Sc$_2$TeO$_6$ in P321 | DFT-r2SCAN | electron–LO-phonon coupling constant α$_e$: 2.34 | E$_b$ (electron polaron): 191 meV | m*$_{pol}$ (electron): 1.5 m₀ | average ħω_LO: 79 meV
LiLa2TaO6 in P21/c, electrons | r²SCAN + SOC | S at carrier concentration 1e+18 cm⁻³ and T = 900 K: -787 μV/K | S at carrier concentration 1e+19 cm⁻³ and T = 900 K: -588 μV/K | S at carrier concentration 1e+20 cm⁻³ and T = 900 K: -390 μV/K | S at carrier concentration 1e+21 cm⁻³ and T = 900 K: -193 μV/K
BiV0.75As0.25O4 in I41/a, random alloy | DFT-r2SCAN | mixing enthalpy ΔH$_{mix}$: -1.0 meV/atom | interaction parameter Ω: -0.031 eV per shared site | density ρ: 7.19 g/cc | excess volume relative to Vegard's law: 0.0 %
FeBr$_3$ in R-3 | HISS (remark: not the ground state) | maximum spin magnetic moment on a single atom: 4.149 Bohr magnetons; vs lab value: ordered moment 4.9 μB (single crystal, for Fe, 4.8 K, single-crystal neutron diffraction)
CaS$_2$ in I4/mcm | PET-OMAD-S (machine-learned potential) | elastic stiffness c44: 36.94 GPa | ν$_H$: 0.221 | polycrystalline longitudinal sound velocity: 6.186 km/s | transverse elastic wave velocity in the polycrystal: 3.701 km/s | elastic Debye temperature θ$_D$: 448.6 K
Cd$_7$Sb$_2$Te$_4$(016) in C2/c | r²SCAN+rVV10 (remark: perhaps lowered by a distortion) | surface energy: 0.39 J/m^2
Sr$_4$SiP$_4$ in P4$_2$/nmc, for T = 600 K | r²SCAN+rVV10 | κ$_L$: 2.1 W m⁻¹ K⁻¹ | lattice thermal conductivity κ$_{pure}$ of isotopically pure material: 2.1 W m⁻¹ K⁻¹ | phonon thermal conductivity for a grain size of 100 nm: 1.4 W m⁻¹ K⁻¹ | thermal diffusivity α (lattice only): 1.4 mm²/s | constant-volume heat capacity: 1.53 MJ/(m³ K) | anharmonic phonon linewidth as a percentage of phonon frequency (weighted by heat capacity): 4.6
Rh$_2$FeSn in I4/mmm | DFT-r2SCAN | average interband contribution to Im(ε) in the 800–2500 nm range: 17
Ba$_6$Y$_2$W$_3$O$_{18}$ in R-3m, for T = 300 K | DFT-r2SCAN | percentage ratio of third-order to harmonic forces under classical thermal sampling: 16 | percentage share of four-phonon interactions in the scattering of heat-conducting phonons: 15 | tunnelling contribution as a percentage of thermal conductivity: 25
Ti$_6$O in P-31c | DFT-r2SCAN | cell volume per atom: 15.2 A^3/atom; vs lab value: volume 15.49 Å³/atom (diffraction)
Zr$_4$CO in P2/m | DFT-r2SCAN | volume scaling exponent of the magnetic moment: -1.53 | modulus of hydrostatic compression: 149 GPa
cubic GaP(110)/ilmenite-type CaSnO$_3$(01-12) heterointerface | r²SCAN+rVV10 with HSE06 band edges | VBO (GaP − CaSnO$_3$): 2.99 eV | CBO (GaP − CaSnO$_3$): 0.40 eV